First-principles data

* tetragonal SiSe₄ in I4̄2d: r2SCAN+rVV10 volume per atom 26.4 Å³ per atom
* tetragonal YTiPt₆ in P4/mmm: r²SCAN volume per atom 16.1 Å³ per atom
* orthorhombic Sr₃PdGa₂ in Pnma: r²SCAN volume per atom 30.9 Å³ per atom
* β-tin in I4₁/amd, uniaxial strain ε = +3% along [110]: GGA-PBEsol volume per atom 27.1 Å³ per atom; vs experiment: unstrained Sn (I41/amd): volume = 27.06 Å³/atom (298 K, diffraction)
* orthorhombic calcium plumbate in Pbam: r²SCAN volume per atom 13.8 Å³ per atom; vs experiment: volume = 13.73 Å³/atom (diffraction)
* rock-salt CrN in Fm-3m: GGA-PBE volume per atom 8.8 Å³ per atom; vs experiment: volume = 8.92 Å³/atom (diffraction)
* monoclinic Sc₄NbTe₄ in C2/m: HSE06 volume per atom 25.8 Å³ per atom
* orthorhombic Ag₂ZnSnS₂Se₂ in Fmm2: LDA volume per atom 23.2 Å³ per atom
* orthorhombic RbPu₂Cl₇ in Cmmm: r2SCAN+U volume per atom 33.1 Å³ per atom
* orthorhombic NbRhP₂ in Pnma: r²SCAN volume per atom 14.6 Å³ per atom
* trigonal HfSeTe in P3m1: LDA volume per atom 25.3 Å³ per atom
* monoclinic NiCuAg₃ in Cm, external pressure of 4 GPa: MACE-MPA-0 (machine-learned potential) volume per atom 14.9 Å³ per atom
* orthorhombic Y₃AuZn₃ in Imm2: r²SCAN volume per atom 22.4 Å³ per atom
* tetragonal NH₄In₄I₅ in P4̄: r²SCAN volume per atom 28.0 Å³ per atom
* rhombohedral HfSH₂ in R3m: LDA volume per atom 10.4 Å³ per atom
* monoclinic RbIn₂MoF₈ in C2/m: r2SCAN+U volume per atom 17.1 Å³ per atom